* Zn₅S₃Se₂(100) (space group #5), 13.0 Å thick: LDA theoretical smallest direct gap 1.277 eV
* B4 magnesium selenide, pressure: 6 GPa: GW (G₀W₀@PBE) theoretical smallest direct gap 4.520 eV; vs expt.: MgSe (zincblende, F-43m) at ambient pressure: band gap 4.0 eV
* AlSb (space group F-43m): r2SCANh theoretical smallest direct gap 2.553 eV; vs expt.: smallest direct gap 2.22 eV (300 K, optical)
* B1 rubidium fluoride: GW (G₀W₀@PBE) theoretical smallest direct gap 9.115 eV; vs expt.: band gap 10.4 eV
* zinc(II) sulfide (space group #216), at the lattice parameters of ZnSe: revPBE theoretical smallest direct gap 1.705 eV; vs expt.: unstrained ZnS (β, F-43m): band gap 3.6 eV (0 K)
* Ga₂AlN₃ (space group #8), ε_biax = +1.5% in the (001) plane, all other strains zero: HSE06@PBE theoretical smallest direct gap 3.626 eV; vs expt.: Ga2AlN3 (alloy, P63mc): band gap 4.09 eV (film, photoluminescence peak)
* chernovite (yttrium orthoarsenate): HSE06@PBE theoretical smallest direct gap 5.841 eV
* antifluorite rubidium sulphide, +0.75% uniaxial strain parallel to [001]: HSE06@PBE theoretical smallest direct gap 3.273 eV
* Al₂AsSb (space group #115), biaxially strained by +2% in the (001) plane: GW (G₀W₀@PBE) theoretical smallest direct gap 1.250 eV
* t-elemental selenium, +2% uniaxial strain parallel to [112̄0]: HSE06@PBE theoretical smallest direct gap 1.754 eV; vs expt.: unstrained Se (P3221): smallest direct gap 1.95 eV (at an unstated temperature)
* ScAlN₂ (space group #115): HSEsol theoretical smallest direct gap 4.181 eV
* matlockite-type PbFI: PBE theoretical smallest direct gap 2.328 eV
* PbCl2-type barium diiodide: PBEsol theoretical smallest direct gap 3.144 eV
* scheelite-type calcium selenate: HSE06@PBE theoretical smallest direct gap 5.505 eV
* anatase-type ZrO2 (space group I41/amd), -1% biaxial strain in the (110) plane: PBE theoretical smallest direct gap 4.116 eV; vs expt.: unstrained ZrO2 (monoclinic, P21/c): smallest direct gap 5.3 eV (electron energy loss spectroscopy)
* MgCdSe₂ (space group #156): HSE06 theoretical smallest direct gap 2.399 eV
* AlH2F (space group P4/mmm): WC theoretical smallest direct gap 3.927 eV
* AlGaN2 (space group P3m1): PBE theoretical smallest direct gap 2.687 eV
* cadmium(II) chloride, freestanding sheet, parallel bilayer, Cl-on-Cd stacking: MS2 theoretical smallest direct gap 4.262 eV
* SnSiO₄ (space group #82), -1.2% uniaxial strain parallel to [001]: HSE06@PBE theoretical smallest direct gap 5.414 eV
* Ba₂ScNbO₆ (space group #123), biaxially strained by -3% in the (001) plane: optB88-vdW theoretical smallest direct gap 0.622 eV
* NaInSe₂ (space group #166), pressure: 1 GPa: HSE06@PBE theoretical smallest direct gap 2.103 eV
* In3AlSb4 (space group P-4m2): PBEsol (remark: doubtful: the gap is so narrow that the bands may be crossed or inverted) theoretical smallest direct gap 0.043 eV
* scandium orthotantalate (space group #4), +1% uniaxial strain parallel to [100]: PBE0 theoretical smallest direct gap 5.432 eV